## PrNiO3 (Pnma, 20 atoms per cell, diffraction)
Measured results
cell volume: 222.1 Å³

## AgBr (rock salt, Fm-3m, Z = 4)
Measured results
cell volume: 191.8 Å³